CaAu6Zn2 (P6/mmm)
functional: r²SCAN
EFG V_zz (Ca): 1.59 ×10²¹ V/m²
asymmetry parameter of the electric field gradient at Ca: 0.00
absolute value of eQV_zz/h at the calcium nucleus: 1.57 MHz
highest nuclear quadrupole resonance frequency of calcium: 0.337 MHz
EFG V_zz (Zn): -7.61 ×10²¹ V/m²
asymmetry parameter of the electric field gradient at Zn: 0.00

Sr2NF (strontium nitride fluoride) (R-3m, No. 166)
functional: PBEsol
C33: 88.72 GPa
C44: 29.41 GPa
VRH Poisson's ratio: 0.250
v_L (polycrystal): 4.818 km s⁻¹
polycrystalline shear wave velocity: 2.782 km s⁻¹
θ_D^el: 348.0 K

BaLa2Hg3 (P4/mmm, No. 123)
functional: PBEsol
E_f: -0.6 eV/atom

Sc4Y3Te (Cmmm)
functional: AM05
remark: doubtful: it includes the strain energy of another functional's geometry
E_f: 0.1 eV/atom

rhombohedral antimony telluride, N_Te center, Wyckoff 6c, x = 0, y = 0, z = 0.21, in the chemical potential limit that most favors the defect
functional: r2SCAN+rVV10 with HSE06 band edges
formation energy in the 0 charge state with the Fermi level at the valence band maximum: 2.78 eV
formation energy in the -1 charge state with the Fermi level at the valence band maximum: 2.78 eV

Cs2ZnSn3Se8 (P212121, No. 19)
functional: HSE06
remark: it relaxed far from the starting structure
volume: 36 Å^3/atom
lab value: volume = 32.44 Å³/atom (293 K, diffraction)

Sr3Ca3SnS8 (R-3m, No. 166), +1.5% axial strain in the [11-20] direction
functional: PBEsol
lowest ω_opt(Γ) (< 0 if imaginary): 72.36 1/cm

sulvanite-type copper tantalum selenide, temperature: 300
functional: r²SCAN
maximum directional lattice thermal conductivity at 300 K from the Boltzmann transport equation with r2SCAN: 5.66 W/m-K
isotopically pure average lattice thermal conductivity at 300 K (r2SCAN, BTE): 5.70 W/m-K
four-phonon contribution to the total scattering rate of heat-carrying phonons at 300 K (BTE, r2SCAN): 10.3 %
mean free path above which phonons carry half of the heat at 300 K (Boltzmann transport, r²SCAN): 151.0 nm
aa component of the lattice thermal conductivity tensor at 300 K (BTE with r2SCAN force constants): 5.66 W/m-K
lattice thermal cond. κ_latt ∥ b (T = 300 K, r2SCAN, Boltzmann eq.): 5.66 W/m-K

Y3ZnGa3Ge2 (P-62m)
functional: r²SCAN
Re ε_r at 633 nm wavelength: 4.8
imaginary part of the dielectric constant at a wavelength of 633 nm: 24

Mo3Rh2Pt2 (P-1, No. 2)
functional: r²SCAN
bare conduction-electron plasma energy E_p: 4.56 eV
smallest principal Drude plasma energy ħω_p: 3.80 eV
position of the lowest plasmon resonance: 12.51 eV
Q_LSP (−ε′/ε″) at 633 nm: 0.17
solar absorptance at zero transmittance: 30 %
fraction of daylight transmitted by a 10-nm-thick film: 10 %

tetragonal trinickel phosphide
functional: r2SCAN, with independent particles
film extinction coefficient at 365 nm: 2.24
real part of the film's complex refractive index at 365 nm: 2.32

Y3Rh2Si2 (Pbcm, No. 57)
functional: r²SCAN
shear elastic modulus: 46.1 GPa
Young's modulus (Y): 120 GPa
negative ratio of transverse to axial strain: 0.30
crystal density: 6.18 g/cc
B: 100 GPa
Ranganathan–Ostoja-Starzewski anisotropy index: 0.23

Sc5Hf3 (Pmm2, No. 25)
functional: r²SCAN
resistivity–mean free path product along the worst axis: 38.2 ×10⁻¹⁶ Ω m²
current spin polarization: 0.0 %

Ti2CoZn2 (I4/mmm, No. 139)
functional: r²SCAN
magnetic polarization J: 0.24 T
P(E_F): 3 %

Cs2AuCl (P4/mmm, No. 123)
functional: LDA
direction-averaged hole mass m_h (harmonic mean): 0.432 m_e

Mg2C3 (magnesium sesquicarbide) (C2/m, No. 12), Si_C center, Wyck. 2a, frac. coords. 0 0 0
functional: r2SCAN with HSE06 band edges
zero-phonon line (ZPL) for hole capture at q = -1: 1.70 eV